compound	symmetry	case	measured	functional	volume [Å3/atom]
GaLuO3	P2/m, #10	-	-	r²SCAN	19.0
PtAl2Br4Cl4	C2/m	-	-	r2SCAN+rVV10	28.7
Ni2PdSn4	R-3m, #166	-	-	PET-OMat-S (machine-learned potential)	19.6
manganese selenite (MnSeO3)	P21/c, #14	-	volume 14.35 Å³/atom (293 K, diffraction)	r2SCAN+U	15.0
PdGa	P213	-	volume 14.68 Å³/atom (295 K, diffraction)	r2SCAN+rVV10	14.6
Pr4CuBr5	C2/m	-	-	r2SCAN+rVV10	31.4
Cu6MoO8	Pm-3, #200	-	-	r2SCAN+U	10.7
SrBiNpO6	P-31c	-	-	r²SCAN	16.6
cubic Laves phase LuAl2	Fd-3m, #227	-	-	HSE06+D3	18.4
ZrCuZn2	F-43m, #216	-	-	r²SCAN	15.2
GeSi7C2	R3m, #160	2 GPa	-	SG4	15.7
Sr2S3	P-1	-	-	r²SCAN	26.3